First-principles data

Crystal  Space group  Case  Method  Remark  Result  observed
MnPb8O  C2/m  -  r²SCAN  -  density 10.48 g/cm³; energy above competing phases 37 meV/atom; cohesive energy 3.20 eV/atom; states at Fermi level 0.41 per eV per atom  -
Li3Ge4Br11  C2/m  -  r²SCAN+D4  -  volume 27.7 Å³/atom  -
Ba2ZnF6  I4/mmm  -  r²SCAN0  -  magnetic moment 0.00 μB/atom  -
delta′-Ti2N  I41/amd  -  phonons alone in r²SCAN, at 300 K  -  mean free path of electrons at 300 K in r2SCAN 5.3 nm  -
CsSeCN  P4mm  -  r²SCAN+rVV10  without LO-TO splitting  highest zone-center phonon 2069 cm-1  CsSeCN (Pnma): highest zone-centre phonon 2057 cm⁻¹ (powder, Raman)
SnGe  F-43m  +1.6% biaxial strain in the (001) plane, other dimensions held  r²SCAN+D3(BJ)  -  calculated band gap 0.00 eV  -
PtSnZr2S8  C2/m  -  HSE  -  calculated band gap 1.26 eV  -
Co2AgGe  Fm-3m  lattice parameters set to LiCo2Ge values  GGA-PBEsol  -  magnetic moment 0.00 μB/atom  -
Cr2BaAs2  I4/mmm  -  r²SCAN  -  density 5.75 g/cm³; energy above competing phases -62 meV/atom; cohesive energy 3.69 eV/atom; states at Fermi level 0.56 per eV per atom  -
Cs2Rh3Nb3Te12  P1  no spin  r²SCAN+rVV10  -  formation energy -0.64 eV/atom  -
AgBiS2  R-3m  -  GGA-PBEsol  -  electron effective mass 0.26 m_e  -
Rb2TeO4  I-4  -  r²SCAN  -  formation energy -1.41 eV/atom  -
SnBiSrI4  R-3m  -  HSE  -  calculated least direct gap 0.36 eV  -
CdS  P63mc  -  GGA-PBEsol  without LO-TO splitting  highest zone-center phonon 297 cm-1  CdS (F-43m): highest zone-centre phonon 246 cm⁻¹ (film, 4.1 nm, 100 K, in situ resonant Raman)
GaAsO3  P-31c  -  DD-r²SCANH with spin-orbit coupling  -  excess of the least direct gap over the band gap by DD-r2SCANH 0.12 eV  -
TiZr2B6  R-3m  -  GGA-PBEsol  -  bulk modulus 253 GPa  -